Calculated properties

At the r²SCAN with HSE06 band edges level, Ru vacancy in BiRuSe [P21/c] (in the growth that favours it most) (remark: further charges may be stable) shows an E_f(q = +2, E_F = E_VBM) of 1.49 eV, an E_f(q = +1, E_F = E_VBM) of 1.21 eV, an E_f(q = 0, E_F = E_VBM) of 1.71 eV, an E_f(q = -1, E_F = E_VBM) of 2.31 eV and an E_f(q = -2, E_F = E_VBM) of 3.01 eV.
At the r²SCAN level, In3TlS5 [C2/m] shows a wavenumber of the most intense infrared band of 170 cm-1, an I_IR of the strongest band of 1113 km/mol, a total intensity of the IR-active modes of 4022 km/mol and a highest polar LO phonon frequency of 347 cm-1.
At the r²SCAN level, GaMn2ScGe [I4mm] shows a net spin moment of 0.00 μB per atom.
According to PET-MAD-S 1.6 (machine-learned potential), ordered Sc0.25Al0.75N [P3m1] (+1% (0001) biaxial strain) has a directionally averaged lattice thermal conductivity κ_L at 300 K of 81.45 W/(m·K), a phonon thermal conductivity κ_ph in the plane normal to c at 300 K of 102.0 W/(m·K), a c-axis lattice thermal conductivity at 300 K of 40.42 W/(m·K) and a Tr(κ_L)/3 at 300 K with zero isotopic mass variance of 81.50 W/(m·K).
At the r²SCAN level, AgNiCa [Imma] shows an average Bader volume of Ca of 13.9 Å^3, an average Bader volume of Ni of 18.5 Å^3 and an average Bader volume of Ag of 22.5 Å^3.
At the r²SCAN level, FeNi5Al6 [Cmmm] shows a nearest-neighbour Fe–Al distance of 2.47 angstrom and a nearest-neighbour Ni–Al distance of 2.47 angstrom.
According to r²SCAN, IrMnCrSi [F-43m] has a nearest-neighbour Cr–Mn distance of 2.55 angstrom, a nearest-neighbour Cr–Si distance of 2.55 angstrom and a nearest-neighbour Mn–Ir distance of 2.55 angstrom.
At the r²SCAN with HSE06 band edges level, a Se-on-P substitution (Se_P) in SnAu3P7 [P21/m] (Wyckoff position 4f (0.28, 0.09, 0.2), growth conditions most favorable for the defect) shows an E_f(q = +1, E_F = E_VBM) of 1.26 eV, an E_f(q = 0, E_F = E_VBM) of 1.72 eV and an E_f(q = -1, E_F = E_VBM) of 2.76 eV.
At the HSE06 level, V2O3(SeO4)2 [C2/c] shows a net spin moment of 0.00 μB per atom.
According to HSE06, a Te-on-Sb substitution (Te_Sb) in BaSbO4B [Pnma] has a (+/−) defect level above the top of the valence band of 2.86 eV, a (+/−) defect level below the bottom of the conduction band of 1.97 eV, a (−/3−) defect level above the top of the valence band of 2.98 eV and a (−/3−) defect level below the bottom of the conduction band of 1.86 eV.
According to r²SCAN+rVV10, C6H8N2 [P21/c] has an elastic stiffness constant C44 of 7.8 GPa, an elastic stiffness constant C55 of 5.8 GPa, an elastic stiffness constant C66 of 11.8 GPa, an elastic stiffness constant C15 of -0.1 GPa, an elastic stiffness constant C25 of -0.3 GPa and an elastic stiffness constant C35 of -2.0 GPa.
According to r²SCAN, WLa2O6 [P2/c] has an elastic stiffness constant C44 of 66.1 GPa, an elastic stiffness constant C55 of 58.7 GPa, an elastic stiffness constant C66 of 51.9 GPa, an elastic stiffness constant C15 of -6.2 GPa, an elastic stiffness constant C25 of -7.7 GPa and an elastic stiffness constant C35 of -20.3 GPa.
At the rev-vdW-DF2 level, SnAlTi4 [C2/m] shows a V/N of 17.3 Å³/atom.
At the r²SCAN level, PdAcH3 [Pm-3m] shows a V/N of 12.3 Å³/atom.
At the r²SCAN level, V3P [P42/n] shows an average V Bader charge of 0.61 e and an average P Bader charge of -1.84 e.
According to HSE06, CoLiC4O4 [I-4m2] has a calculated minimum direct energy gap of 4.790 eV.
At the LDA level, SrCuMnGe2 [C2] (remark: not the ground state) shows a net spin moment of 0.43 μB per atom.
At the r²SCAN level, La3BeInS7 [P63] (at 600 K) shows an a-axis lattice thermal conductivity of a single 100 nm grain of 0.73 W/(m·K), a κ_L along b in a single 100 nm grain of 0.73 W/(m·K) and a c-axis κ_ph within one 100 nm crystallite of 1.1 W/(m·K).
At the r²SCAN level, Ga3CuY3Ge2 [P-62m] shows a Fermi-level DOS projected onto Y 4d orbitals (per eV per Y atom) of 0.55, a Fermi-level DOS projected onto Cu 3d orbitals (per eV per Cu atom) of 0.14, a Fermi-level DOS projected onto Ga 4s orbitals (per eV per Ga atom) of 0.060, a Fermi-level DOS projected onto Ga 4p orbitals (per eV per Ga atom) of 0.19, a Fermi-level DOS projected onto Ge 4s orbitals (per eV per Ge atom) of 0.017 and a Fermi-level DOS projected onto Ge 4p orbitals (per eV per Ge atom) of 0.24.
At the r²SCAN level, the Ag2CaGeS4(100) surface [I-42m] (2 S termination above CaAg2Ge) shows an out-of-plane displacement of outer sulfur atoms (positive away from the slab centre) of 0.03 angstrom.
According to r²SCAN+D3(BJ), a neutral Mo interstitial (Mo_i) in ordered W0.5Mo0.5S1.5Se0.5 [Cm] (calculated in a cell of 36 atoms) has a largest host-atom relaxation distance of 0.156 angstrom.
At the r²SCAN level, Ir3ReCe2 [P63/mmc] (spin-paired calculation) shows a V/N of 18.3 Å³/atom.
At the r²SCAN level, Cu10BaP4 [C2/m] (remark: metallic, and in good metals electrons carry most of the heat) shows a Pugh's ductility index (B/G) of 2.53, a longitudinal acoustic velocity of 4.78 km/s, a v_t of 2.43 km/s, a Debye sound velocity v_D of 2.73 km/s, a Debye temperature T_D of 335 K and a minimum phonon thermal conductivity of 0.91 W/(m·K).
According to r²SCAN+U, MoCrSr4O8 [C2/m] has an E_hull of 0.0 meV/atom and a D_calc of 5.44 g cm⁻³.
At the PBEsol level, CsPb2F5 [I4/mmm] (-0.8% uniaxial strain along [100]) shows a lowest optical-branch frequency at the BZ center (negative for an imaginary mode) of 46.88 cm-1, a relative permittivity ε_r (electronic contribution, averaged over directions) of 3.350 and a zero-frequency electronic refractive index (directional average) of 1.830.
At the r²SCAN+U level, Fe2ScO2(BO3) [Pbam] shows a Pugh's ductility index (B/G) of 2.54, a longitudinal acoustic velocity of 7.54 km/s, a v_t of 3.83 km/s, a Debye sound velocity v_D of 4.29 km/s, a Debye temperature T_D of 584 K and a minimum phonon thermal conductivity of 1.8 W/(m·K).
At the r²SCAN level, Pt2LaSr [P21/m] shows a real part of the dielectric function at 633 nm of 8.1 and an Im(ε) at 633 nm of 15.
At the BSE on r²SCAN level, GaZnPS [R3m] shows a linear dichroism at the S 1s absorption edge of 0.17 Mb and an E_CBM − E_peak for the first S K-edge XANES peak (BSE) of -0.7 eV.
At the r²SCAN with HSE06 band edges level, a Ta interstitial (Ta_i) in β-trilithium tantalate shows a zero-phonon line energy E_ZPL for capture of a hole by the defect with charge +3 of 3.58 eV, a lattice relaxation energy for hole capture by the +3 charge state of 1.12 eV, an average phonon energy ⟨ħω⟩ for hole trapping at a defect of charge +3 of 68 meV, a lower bound on the electron–phonon coupling strength (Huang–Rhys S) for hole capture at defect charge +3 of 16.4 and a PL band maximum ħω_max for radiative capture of a VBM hole in charge state +3 of 2.46 eV.
At the PBEsol level, 4H-carborundum [P63mc] (-1% (10-10) biaxial strain) (remark: without LO-TO splitting) shows a highest phonon wavenumber at q = 0 (without LO–TO splitting) of 928 cm-1. When unstrained SiC (3-layer polytype, F-43m) is measured, the highest zone-centre phonon is 795 cm⁻¹ (Raman).
At the r²SCAN+rVV10 with dielectric-dependent hybrid r²SCAN band edges level, tetragonal CuInTe2(001) on cubic CdSe(100), lattice match 2 (remark: not checked against measurements) shows a valence-band edge of the film above that of the substrate of 1.43 eV and a conduction-band edge of the film above that of the substrate of 0.46 eV.
According to HSE06, the RuMg2LiH7(10-10) surface [P63/mmc] (Mg2H3 termination above 4 H, from the bulk band edges) has a valence band maximum below the vacuum level of 6.00 eV.